First-principles data

r2SCAN meta-GGA predicts that hexagonal CuAl (space group P6/mmm, no. 191) has a G of 61.2 GPa, a Young modulus of 156 GPa, a Poisson ratio of 0.27, a mass per unit volume of 5.05 g/cm³, a bulk modulus B of 116 GPa and a universal anisotropy factor AU of 0.45. Experimentally, CuAl (C2/m) has a Young's modulus of 155 GPa. Experimentally, CuAl (body-centered orthorhombic) has a density of 5.13 g/cm³. r2SCAN+U predicts that monoclinic Cs2Mo3O(PO4)(P2O7)2 (space group P2_1/m, no. 11) has a calculated minimum direct band gap of 0.81 eV. OFR2 gives tetragonal SnZn4Se5 (space group I4/mmm, no. 139) (at 5 GPa) a density of electronic states g(E) within roughly 0.2 eV on either side of the Fermi level of 0.194 states/eV per atom. r2SCAN meta-GGA gives the (010) surface plane of triclinic ZnVSF5 (space group P-1, no. 2) (2 F (out of 3 F) termination above V and, on the other side, F (out of 3 F) termination above S) an average surface formation energy of 0.30 J/m2 and a mean tensile surface stress averaged over in-plane directions of 0.5 N/m.